At the HSE06 level, Fe2Mo3O12 (P-1) shows a calculated smallest direct gap of 3.65 eV. At the HSE06 level, In4Ge2TeS (I-4) shows a volume per atom of 30 A^3/atom. At the optB88-vdW level, InGaSSe2 (Cc) (remark: doubtful: it includes the strain energy of another functional's geometry) shows a ΔE_f of -0.5 eV/atom. According to M08-SO, H4FeO2Br2 (C2/m) has a maximum spin magnetic moment on a single atom of 3.702 μB. At the r²SCAN+rVV10 level, LiIr4Al3 (I4/mmm) shows a calculated density of 13.75 g/cc, a formation energy ΔE_cp relative to the most competing phases of 12 meV atom⁻¹, a cohesive energy per atom of 6.27 eV/atom and a DOS at the Fermi level of 0.21 per eV per atom. At the r2SCAN level, Ho5YN6 (C2/m) shows a main component V_zz of the EFG tensor at Y of 0.057 ×10²¹ V/m² and a (V_xx − V_yy)/V_zz at the Y site of 0.50. At the r²SCAN+rVV10 level, a tetragonal Zr3GeO8 (001)/rhombohedral GaF3 (01-12) junction shows a work of separation per unit area of 1.63 J m-2, a shortest nearest-neighbour distance across the interface of 1.89 angstrom and an interface dipole barrier of -1.92 eV. At the r2SCAN level, LaSbF8 (P21/m) shows a m_e* (DOS) of 1.0 mₑ, a CB effective density of states at 300 K of 2.6e+19 cm⁻³, an energy separation between the two lowest conduction bands of 0.58 eV, an effective mass of a hole (m*_h) of 23 mₑ, a m_dh* of 21 mₑ and an effective density of states at the valence band edge at 300 K of 2.5e+21 cm⁻³. At the PBEsol level, rocksaline MgMoN2 (-1.5% biaxial strain in the (10-10) plane) shows a volume per atom of 9 A^3/atom. In the lab, unstrained MgMoN2 (P63/mmc) shows a volume of 9.68 Å³/atom (298 K, diffraction). At the r2SCAN level, rhombohedral K2Sn2O3 (R-3m) shows an ion-clamped dielectric constant (r²SCAN) of 4.63. According to r2SCAN, BiHfSbO6 (P-31c) has a slope of E_g versus pressure of -8.6 meV/GPa, a calculated volumetric deformation potential of the energy gap of 1.16 eV, a calculated logarithmic volume derivative of the minimum direct bandgap of 1.16 eV and an inverse volume compressibility of 136 GPa. According to r²SCAN+rVV10, a cubic LaNi2 (110)/orthorhombic BaAu2P4 (001) junction has a shortest nearest-neighbour distance across the interface of 2.17 angstrom. At the r²SCAN+U+rVV10 level, Cs2MnZrNb2O6F6 (C2/m) shows a largest atomic magnetic moment of 4.23 μB, a volume magnetization μ_0M of 0.00 T and an E(lowest non-FM order) − E(FM) of -0.7 meV per magnetic atom. According to r²SCAN+U+rVV10, CsCdMnCl6 (C2) has a Cl 3p orbital occupancy per atom of 5.6 and a chlorine 3p band centre (filled states only, valence band top at zero) of -1.81 eV. According to r2SCAN, ThPb3 (Pm-3m) has a bare conduction-electron plasma energy E_p of 6.66 eV, a plasmonic figure of merit −ε′/ε″ at 633 nm of 0.47, a total solar absorptance of an opaque surface of 29 %, a VLT (10 nm film) of 17 % and a mean interband ε″ (800–2500 nm) of 29. According to r2SCAN, Tl2MoO6 (I41/a) has a calculated density of 8.66 g/cc, a formation energy ΔE_cp relative to the most competing phases of 29 meV atom⁻¹ and a cohesive energy per atom of 4.31 eV/atom. At the r2SCAN level, Ba2ScCmO6 (Fm-3m) shows a Ba-5d N(E_F) per eV per Ba atom of 0.002, a Sc-3d N(E_F) per eV per Sc atom of 0.081, a Cm 6d partial density of states at the Fermi level per eV per Cm atom of 0.008, a Cm 5f partial density of states at the Fermi level per eV per Cm atom of 0.97 and an O-2p N(E_F) per eV per O atom of 0.21. At the PET-OMAD-S+D3(BJ) (machine-learned potential) level, a two-dimensional (2D) nanosheet of Ga3SeS2 (Cm) (2 layers) shows a cleavage energy E_cl of 0.5 J m-2. According to GW (G0W0@PBEsol), K6H4ClF (C2/m) has a calculated energy band gap of 5.9 eV. At the r2SCAN level, a neutral vacant Al site (VAl) in CrB-type ZrAl (Al-rich) shows an energy of formation with atoms fixed at their unrelaxed positions of 3.03 eV. According to r2SCAN, the (101) surface of HoZn2 (Imma) (ending in Ho over Ho and, on the other side, ending in 2 Zn over 2 Zn) has a mean surface energy γ of 1.51 J m-2 and an average isotropic surface stress (positive = tensile) of 0.2 N/m. According to r2SCAN, La3In4Si (I4/mcm) has a volume per atom of 29 A^3/atom. At the PET-OMat-S (machine-learned potential) level, Al2Se2Te (I41md) shows a lowest zone-centre optic mode frequency (negative when imaginary) of 39.57 cm-1, an isotropic average of the lattice thermal conductivity tensor at 300 K of 2.302 W m⁻¹ K⁻¹, a κ_L perpendicular to c at 300 K of 2.164 W m⁻¹ K⁻¹, a c-axis lattice thermal conductivity at 300 K of 2.577 W m⁻¹ K⁻¹ and an average κ_L at 300 K (isotopically pure) of 2.337 W m⁻¹ K⁻¹. At the HSE06 + spin-orbit coupling level, SnP3 (R-3m) shows an undoped conductivity σ along lattice vector a divided by scattering time τ at 300 K of 230 ×10¹⁸ per Ω m s, an undoped conductivity σ along lattice vector a divided by scattering time τ at 600 K of 230 ×10¹⁸ per Ω m s, an undoped conductivity σ along lattice vector a divided by scattering time τ at 900 K of 230 ×10¹⁸ per Ω m s, an undoped conductivity σ along lattice vector c divided by scattering time τ at 300 K of 450 ×10¹⁸ per Ω m s, an undoped conductivity σ along lattice vector c divided by scattering time τ at 600 K of 450 ×10¹⁸ per Ω m s and an undoped conductivity σ along lattice vector c divided by scattering time τ at 900 K of 450 ×10¹⁸ per Ω m s.